DFT results

[r2SCAN] Mg4Zn3O7 (R-3m), +2.4% biaxial strain parallel to (0001), zero out-of-plane strain: hole conductivity effective mass (directional harmonic mean) = 1.353 m0, energy relative to the unstrained structure = 14.07 meV/atom, average of the two in-plane principal stresses (tension taken as positive) = 9.407 GPa
[r2SCAN with independent particles and HSE06's gap] CaMg3SiN4 (I4_1/a): α(589 nm) = 0.00 per μm
[r2SCAN] KNO3 (P6322): cell volume per atom = 17 A^3/atom; vs experimental value: KNO3 (R3m): volume 15.92 Å³/atom (diffraction)
[r2SCAN] tetragonal barium peroxide (I4/mmm), external pressure of 10 GPa: hole conductivity effective mass (directional harmonic mean) = 2.909 m0
[rev-vdW-DF2] AgCuAl (F-43m), on the lattice of RuCuAl: D(E) averaged from about 0.2 eV below to about 0.2 eV above EF = 0.360 states/eV per atom, mean Fermi speed = 12.01 10⁵ m/s
[r2SCAN+rVV10] potassium hexachloroniobate(V) (KNbCl6) (P-4n2): magnetic moment per atom = 0.0 Bohr magnetons per atom
[r2SCAN+rVV10] KIO3 (Pc): density = 4.14 g/cc; vs experimental value: KIO3 (P1): density 3.99 g/cm³
[G0W0 from r2SCAN (with r2SCAN's spin-orbit coupling added)] RhAsS (Pmn2_1): minimum vertical band gap from one-shot GW with spin-orbit coupling = 1.47 eV, calculated energy of the minimum direct gap above Eg in G₀W₀ with SO coupling = 0.75 eV
[r2SCAN] SiGe (P-3m1), +3.6% uniaxial strain along [0001]: energy relative to the unstrained structure = 15.76 meV/atom, applied uniaxial stress (σ > 0 for tension) = 6.530 GPa
[LDA] CuAu-ordered GaAs0.5P0.5: ΔH_mix relative to GaAs (F-43m) and GaP (F-43m) = 8.209 meV/atom
[LDA] AlB2-type yttrium diboride (P6/mmm), ε_[11-20] = +1%, uniaxial: minimum optical phonon frequency ω_min at the Γ point (imaginary modes negative) = 359.6 cm-1
[r2SCAN] BaRh2SnGe (P4/nmm): shear modulus G = 33 GPa, Young's modulus E = 83 GPa